DFT results

We ran r²SCAN+rVV10 on orthorhombic La₂SbTe (space group #59) and found that its La 5d partial density of states at the Fermi level per eV per La atom is 0.65, its La 4f partial density of states at the Fermi level per eV per La atom is 0.13, its Sb 5s partial density of states at the Fermi level per eV per Sb atom is 0.003, its Sb 5p partial density of states at the Fermi level per eV per Sb atom is 0.089, its Te 5s partial density of states at the Fermi level per eV per Te atom is 0.003 and its Te 5p partial density of states at the Fermi level per eV per Te atom is 0.058.
When tetragonal Sc₄RuGa₃ (space group #123) is calculated with r²SCAN, the g(EF) is 0.35 per eV per atom.
We ran r²SCAN on monoclinic Mg₆PtAg₃ (space group #11) and found that its calculated energy gap including spin-orbit interaction is 0.00 eV.
We ran r²SCAN on trigonal CaGe₂S₃ (space group #164) and found that its electron effective mass is 0.26 mₑ.
We ran HSE06 on monoclinic AgGaSe₂O₈ (space group #12) ((001) biaxial strain, ε = -2%) and found that its calculated smallest direct gap is 3.537 eV.
We ran r²SCAN+rVV10 on orthorhombic NaGaGeTe₃ (space group #63) and found that its formation energy per atom is -0.45 eV/atom.
We ran r²SCAN on orthorhombic ScNi₃B₂ (space group #74) and found that its perceptual lightness L* is 74, its CIELAB a* is 4, its colour coordinate b* is 5 and its chroma in the CIE L*a*b* colour space is 7.
We ran HSE06 on orthorhombic CsRb₂InAs₂ (space group #72) and found that its calculated Eg^dir is 1.03 eV.
We ran r²SCAN+D3(BJ) on orthorhombic C₆H₂Br₂N₂O (space group #19) (at a pressure of 2 GPa) (remark: without LO-TO splitting) and found that its maximum zone-center phonon frequency (no LO-TO splitting) is 3230 cm⁻¹.
In the lab, Gd3GaO6 (Cmc21) shows a thermal conductivity of 3.2 W/(m K) (polycrystal, 98% dense, 295 K, laser flash). We ran HSE06 on orthorhombic Gd₃GaO₆ (space group #36) (remark: without scattering by spins) and found that its κL along a at room temperature (HSE06, BTE) is 4.04 W/m-K, its phononic thermal conductivity κph parallel to the crystallographic b axis at room temperature from the BTE at the HSE06 level is 3.16 W/m-K, its κL,c (300 K, BTE, HSE06) is 5.23 W/m-K, its κL,avg (300 K, isotopically pure, BTE, HSE06) is 4.16 W/m-K and its largest eigenvalue of the HSE06 κl tensor at room temperature is 5.23 W/m-K.
When tetragonal Y₂NiAuC (space group #123) is calculated with r²SCAN, the c-axis resistivity–mean free path product is 7.603 10⁻¹⁶ Ω m².
When Y2CoNi3Ga4 (space group P-4m2) is calculated with r²SCAN, the g(EF) is 0.61 per eV per atom.
When hexagonal Li₂Sb (space group #190) is calculated with HSE06 with spin–orbit coupling, the undoped conductivity σ along lattice vector a divided by scattering time τ at room temperature is 6.8 ×10¹⁸ per Ω m s, the undoped conductivity σ along lattice vector a divided by scattering time τ at 600 K is 6.6 ×10¹⁸ per Ω m s, the undoped conductivity σ along lattice vector a divided by scattering time τ at 900 K is 6.5 ×10¹⁸ per Ω m s, the intrinsic σ/τ along c at room temperature is 790 ×10¹⁸ per Ω m s, the intrinsic σ/τ along c at 600 K is 730 ×10¹⁸ per Ω m s and the intrinsic σ/τ along c at 900 K is 710 ×10¹⁸ per Ω m s.
When monoclinic K₃BaNb₂As₄ (space group #8) (double counting: fixed, bands: r2scan, kelvin: 600) is calculated with r²SCAN+DMFT at 600 K with a fixed double counting, paramagnetic, the DMFT gap in the paramagnetic phase is 0.0 eV, the largest persistent on-site moment along one axis in the paramagnetic DMFT solution is 0.41 μB and the largest equal-time local moment along one axis in DMFT is 1.68 μB.
We ran r²SCAN on hexagonal Gd₂O₂Se (space group #194) and found that its largest spin magnetic moment in an atom-centered sphere is 6.86 μB and its altermagnetic stabilisation energy, min E_other − min EAM is -3.8 meV per magnetic atom.
We ran r²SCAN with spin–orbit coupling on tetragonal Ni₂PtAu (space group #123) and found that its magneto-crystalline anisotropy energy density K_MCA is 1.86 MJ/m³, its magnetocrystalline anisotropy field μ₀H_A is 11 T, its magnetic hardness parameter is 3.65, its upper limit of the energy product is 35 kJ/m³ and its μ₀M_spin is 0.42 T.
When tetragonal SrIr₂Sn₂ (space group #139) is calculated with r²SCAN, the bare conduction-electron plasma energy Ep is 3.84 eV, the minimum unscreened plasma energy over polarizations is 3.29 eV, the lowest plasmon energy is 12.48 eV, the solar absorptance of an opaque sample is 50 %, the T_vis of a 10 nm film is 34 % and the spectral width of the hyperbolic regime is 0.00 eV.
We ran r²SCAN with HSE06 band edges on interstitial vanadium in monoclinic Zn₄V₂O₉ (space group #4) (remark: further charges may be stable) and found that its charge-state transition level (+3/+4) referenced to the VBM is 1.65 eV, its charge-state transition level (+3/+4) under the CBM is 2.34 eV, its charge-state transition level (+2/+3) referenced to the VBM is 2.42 eV and its charge-state transition level (+2/+3) under the CBM is 1.57 eV.
We ran r²SCAN on orthorhombic SrPtSn (space group #62) and found that its ε2 at 3 eV excluding the intraband (Drude) term is 11 and its ε2 at 5 eV excluding the intraband (Drude) term is 6.9.
When tetragonal Nb₂AuAl (space group #139) is calculated with r²SCAN, the cell volume per atom is 16.8 Å³ per atom.
When hexagonal Sc₂BiAs (space group #194) is calculated with r²SCAN, the absorption cross section per unit volume of a small sphere in water from 400 to 700 nm is 11 μm²/μm³ and the absorption cross section per unit volume of a small sphere in water from 700 to 1350 nm is 5.9 μm²/μm³.
We ran r²SCAN on tetragonal Ni₅ZnS (space group #123) and found that its spectral width of the hyperbolic regime is 0.00 eV and its average interband ε₂ between 800 and 2500 nm is 62.
We ran r²SCAN on ErSb in contact with BeTe(001) and found that its areal energy density of the interface is 0.26 J m⁻².
As measured, LiBO2 (P21/c) has an optical gap of 7.56 eV (vacuum-UV transmission cutoff). We ran HSE06 on tetragonal LiBO₂ and found that its calculated Eg^dir is 9.29 eV and its calculated energy gap including spin-orbit interaction is 9.21 eV.